First-principles data

crystal & space group & case & expt. & method & result \\
\hline
BeMgZnTe3 & P3m1 & - & - & GGA-PBE & elastic tensor component C$_{13}$ 24.96 GPa; elastic tensor component C$_{33}$ 88.07 GPa; elastic tensor component C$_{44}$ 16.43 GPa; polycrystalline Poisson's ratio ν (Hill average) 0.297; polycrystalline longitudinal sound velocity 3.875 km/s; transverse sound velocity v$_t$ of the polycrystalline aggregate 2.083 km/s \\
tetragonal TiMo$_2$ & I4/mmm, no. 139 & - & - & GGA-PBEsol & elastic tensor component C$_{13}$ 128.5 GPa; elastic tensor component C$_{33}$ 344.8 GPa; elastic tensor component C$_{44}$ 73.77 GPa; free-carrier plasma energy averaged over all directions 6.359 eV; intraband plasma energy for polarisation parallel to the basal plane 7.079 eV; Drude plasma frequency for light polarized along c 4.595 eV \\
trigonal BeZn$_2$S$_3$ & P3m1, no. 156 & - & - & GGA-PBEsol & elastic tensor component C$_{13}$ 48.51 GPa; elastic tensor component C$_{33}$ 167.6 GPa; elastic tensor component C$_{44}$ 35.77 GPa; polycrystalline Poisson's ratio ν (Hill average) 0.293; polycrystalline longitudinal sound velocity 6.068 km/s; transverse sound velocity v$_t$ of the polycrystalline aggregate 3.282 km/s \\
tetragonal NbSiC$_2$ & P-4m2, no. 115 & - & - & GGA-PBEsol & elastic tensor component C$_{13}$ 149.6 GPa; elastic tensor component C$_{33}$ 318.0 GPa; elastic tensor component C$_{44}$ 56.77 GPa; free-carrier plasma energy averaged over all directions 4.615 eV; intraband plasma energy for polarisation parallel to the basal plane 4.959 eV; Drude plasma frequency for light polarized along c 3.834 eV \\
trigonal TaMoCS & P3m1, no. 156 & - & - & GGA-PBEsol & elastic tensor component C$_{13}$ 162.3 GPa; elastic tensor component C$_{33}$ 517.3 GPa; elastic tensor component C$_{44}$ 212.8 GPa; Drude plasma frequency for light polarized along c 4.743 eV; mean ρ$_0$ × λ over crystal directions 10.05 10⁻¹⁶ Ω m²; basal-plane ρλ 9.189 10⁻¹⁶ Ω m² \\
tetragonal NbRuPtAl & P4mm, no. 99 & - & - & GGA-PBEsol & elastic tensor component C$_{13}$ 199.6 GPa; elastic tensor component C$_{33}$ 311.4 GPa; elastic tensor component C$_{44}$ 120.8 GPa; free-carrier plasma energy averaged over all directions 5.155 eV; intraband plasma energy for polarisation parallel to the basal plane 5.124 eV; Drude plasma frequency for light polarized along c 5.218 eV \\
wurtzite ZnS & P6$_3$mc, no. 186 & (0001) in-plane biaxial strain of -1% & unstrained ZnS (P63mc): C13 = 50.9 GPa, C33 = 140.8 GPa, C44 = 29 GPa (single crystal, ultrasonic), Poisson's ratio = 0.31 (single crystal) & GGA-PBEsol & elastic tensor component C$_{13}$ 50.98 GPa; elastic tensor component C$_{33}$ 159.0 GPa; elastic tensor component C$_{44}$ 27.90 GPa; strain energy E$_s$ 2.462 meV per atom; mean in-plane normal stress in the tension-positive convention -1.655 GPa; polycrystalline Poisson's ratio ν (Hill average) 0.322 \\
hcp Ru & P6$_3$/mmc, no. 194 & at a pressure of 6 GPa & Ru (P63/mmc) at ambient pressure: C44 = 181 GPa, longitudinal speed of sound = 6.78 km/s (single crystal, 295 K); Ru (hcp, P63/mmc) at ambient pressure: C33 = 633.7 GPa (single crystal, 173 K), Poisson's ratio = 0.25 (298 K, annealed), transverse speed of sound = 3740 m/s; Ru (hexagonal, P63/mmc) at ambient pressure: C13 = 167.4 GPa (single crystal, 293 K, ultrasonic) & GGA-PBEsol & elastic tensor component C$_{13}$ 214.2 GPa; elastic tensor component C$_{33}$ 753.0 GPa; elastic tensor component C$_{44}$ 217.2 GPa; polycrystalline Poisson's ratio ν (Hill average) 0.251; polycrystalline longitudinal sound velocity 7.293 km/s; transverse sound velocity v$_t$ of the polycrystalline aggregate 4.204 km/s \\